Computed values

KLaPdO3 [C2/m, #12] by r2SCAN -> K 3p electron count per atom (filled states) 5.9, band center ε_3p − E_VBM of occupied K states -13.14 eV, La 5d electron count per atom (filled states) 1.2, band center ε_5d − E_VBM of occupied La states -3.15 eV, La 4f electron count per atom (filled states) 0.2, band center ε_4f − E_VBM of occupied La states -2.11 eV
FrAl2F7 [P2/m, #10] by r2SCAN -> energy above hull (E_hull) 39 meV/atom, mass per unit volume 4.46 g/cm³, energy of formation including the spin-orbit interaction -3.682 eV/atom
Sr3Ag2O5 [Immm, #71] by r2SCAN -> stiffness coefficient c44 76.7 GPa, stiffness coefficient c55 29.8 GPa, stiffness coefficient c66 27.6 GPa
Mg2HgCdSe4 [I-42m], Li on Cd's site, in the growth that favours it most by r2SCAN+rVV10 with HSE06 band edges -> defect formation energy at the valence band maximum (q = +1) 0.69 eV, defect formation energy at the valence band maximum (q = 0) 1.00 eV, defect formation energy at the valence band maximum (q = -1) 1.40 eV
Lu4Zr3O12 [P1], Zr on Lu's site, site 1a at 0.09 0.55 0.25 by r2SCAN with HSE06 band edges (remark: further charges may be stable) -> number of unpaired electrons (q = +1) 0.00, number of unpaired electrons (q = 0) 1
LiSr2PuO6 [P21/c, #14] by r2SCAN -> electron effective mass at 9° from the a axis 19 m₀, electron effective mass along the b axis 24 m₀, electron effective mass at 9° from the normal to the ab plane 48 m₀
1T-TiS2 [P-3m1] by r2SCAN+rVV10 -> volume 19 Å³/atom; vs measured: volume = 18.96 Å³/atom (diffraction)
ordered CuGaSe1.5S0.5 [C2, #5] by HSE06 -> E_form -0.7 eV/atom
TiIrZnAl [F-43m, #216] by Hartree-Fock -> calculated bandgap energy 5.3 eV
TiIrZn [Cmcm, #63] by r2SCAN -> ρλ along the worst axis 28.2 ×10⁻¹⁶ Ω m²
gallium monophosphide, migration of the tantalum interstitial, zinc-blende, net charge 0, unpaired electrons: 1 by r2SCAN (remark: The search reached its limit of time before it had tried every likely hop, so a lower path is likelier than usual; If the spin changes on the way, to 3 unpaired electrons, the barrier in r2SCAN could be as low as 1.66 eV; If the spin changes on the way, to 3 unpaired electrons, the barrier in HSE06 could be as low as 1.70 eV) -> 3D migration barrier 1.95 eV
Sm2Te5 [Cmcm, #63] by r2SCAN+rVV10 -> strain ε of the layer when freed from the bulk 0.0 %, d_interlayer (bulk) 22.06 Å, shortest interlayer contact 4.33 Å
C14H28MnN2O12S2 [P-1, #2] by r2SCAN+rVV10 -> magnetization M 0.1 μ_B/atom
AlAsO4 [P3121], interstitial O by r2SCAN with HSE06 band edges -> E_ZPL (hole capture, initial charge -1) 3.50 eV, reorganisation energy λ for hole capture by a centre of charge -1 2.30 eV, emission maximum assuming radiative hole capture by a center of charge -1 1.20 eV, PL FWHM (300 K, hole capture, initial charge -1) 0.86 eV
ordered Sn0.875Ge0.125AsSe [P2, #3], 4 GPa by rVV10 -> softest optical mode frequency at q = 0 (negative if unstable) 23.84 cm⁻¹
Ti4C2O [C2/m, #12] by r2SCAN -> average interband ε₂ between 800 and 2500 nm 29
SnF4 (001) (I4/mmm) on a CdTe (100) (F-43m) substrate by r2SCAN+rVV10 -> interfacial work of separation 0.203 J/m^2, d_min (film–substrate) 2.60 Å, interface dipole potential 1.45 eV
Nb2Ir2GaBi [I-42d, #122] by r2SCAN -> Nb 4d electron count per atom (filled states) 4.1, band center ε_4d − E_VBM of occupied Nb states -2.22 eV, Ir 5d electron count per atom (filled states) 7.9, band center ε_5d − E_VBM of occupied Ir states -3.03 eV, Ga 4s electron count per atom (filled states) 1.2, band center ε_4s − E_VBM of occupied Ga states -6.50 eV
Cr5Al2C3 [R-3m, #166] by r2SCAN -> magnetization M 0.0 μ_B/atom
Ni3Pt2Zn4 [C2/m, #12] by r2SCAN -> N_3d(E_F) of Ni in states/(eV·Ni atom) 0.76, N_5d(E_F) of Pt in states/(eV·Pt atom) 0.30, N_3d(E_F) of Zn in states/(eV·Zn atom) 0.011
HoAuIn [P-62m, #189] by r2SCAN -> plasma energy ħω_p 3.5 eV, r.m.s. band velocity at the Fermi level 0.58 ×10⁶ m/s, electron–phonon coupling-weighted log-average phonon energy ħω_log 7.0 meV, coupling-weighted RMS phonon energy 9.5 meV, Eliashberg function moment 2∫ω α²F(ω) dω 28 meV², λ-weighted median phonon energy 7.4 meV
MnSn2O2Cl2 [C2/m, #12], parallel spin alignment by HSE06 -> magnetization M 0.7 μ_B/atom
Sc2PdPtSb2 [Pm, #6] by r2SCAN -> average electron effective mass 1.00 m₀
Ba3Mn2TaO9 [C2/m, #12] by r2SCAN+U -> energy above hull (E_hull) 36 meV/atom, mass per unit volume 7.28 g/cm³, energy of formation including the spin-orbit interaction -2.861 eV/atom
RhIr2 [P-3m1, #164] by r2SCAN -> reflectance at 450 nm 77 %, reflectance at 550 nm 77 %, reflectance at 633 nm 77 %, reflectance at 650 nm 77 %
Ba2ScPuO6 [P-1] by r2SCAN -> energy above hull (E_hull) 0.0 meV/atom, cohesive energy (E_coh) 6.22 eV/atom, mass per unit volume 7.23 g/cm³, energy of formation including the spin-orbit interaction -3.419 eV/atom
MoP2 (010) (Cmc21) on a SrPd5 (11-21) (P6/mmm) substrate by r2SCAN+rVV10 -> interfacial work of separation 2.81 J/m^2, d_min (film–substrate) 2.18 Å, contact potential difference 0.80 eV
Ca4Zr3O10 [Pbca, #61], (100)-oriented surface by r2SCAN -> E_surf 1.2 J/m^2
Lu2CoCuO6 [R-3, #148] by PET-OMat-S (machine-learned potential) -> volume 11 Å³/atom
L12 Mn3Sb [Pm-3m, #221], double counting: fixed, kelvin: 600 by PBEsol+DMFT at 600 K with a fixed double counting -> magnetic-ion PDOS normalized to the total DOS at the poorer DMFT gap edge (0 when the gap is absent or determined by a wide band) 0.00 %, mean persistent Mn moment (DMFT) 3.40 μB
CdC4N2H4Cl2 [C2/m], Se on Cl's site by r2SCAN+rVV10 with HSE06 band edges -> PL FWHM (300 K, hole capture, initial charge -1) 0.43 eV
Eu3B8O16 [P-1] by HSE06 -> calculated E_g (one spin channel) 7.31 eV